Simulation summary

Na4TbY3S8 (space group R-3m) was studied in r²SCAN, where its mean electron mass equals 0.57 m_e.
Sr2Ca6SiGe3 (space group Pm) was studied in r²SCAN, where its mean electron mass equals 0.26 m_e.
Within r2SCAN+U, CsSrUCl6 (space group P-31c) is found to have a mean electron mass of 20.00 m_e.
Within r2SCAN+rVV10, C32H28N4NiO8 (space group P-1) is found to have a mean electron mass of 3.10 m_e.
Na2PtC6N6 (space group P-31m) ((0001) in-plane biaxial strain of +1.5%) was studied in SCAN, where its mean electron mass equals 3.43 m_e.
MgAg2Mn2O6 (space group R-3) was studied in GGA-PBEsol, where its mean electron mass equals 1.81 m_e.
Within r2SCAN+rVV10, C10H20CdN10O10 (space group P-1) is found to have a mean electron mass of 18.00 m_e.
Within r2SCAN+rVV10, K4As2Se5 (space group P21/c) is found to have a mean electron mass of 3.80 m_e.
Cs2SnO2 (space group P212121) was studied in r2SCAN+rVV10, where its mean electron mass equals 1.70 m_e.
Within r²SCAN, ZnO (space group Pm-3n) is found to have a mean electron mass of 0.27 m_e. As measured, ZnO (P63mc) has an electron mass of 0.3 m_e.
Within r²SCAN, CuMg5O6 (space group C2/m) is found to have a mean electron mass of 13.00 m_e.
Within r²SCAN, RbBe2RhF8 (space group R-3m) is found to have a mean electron mass of 17.00 m_e.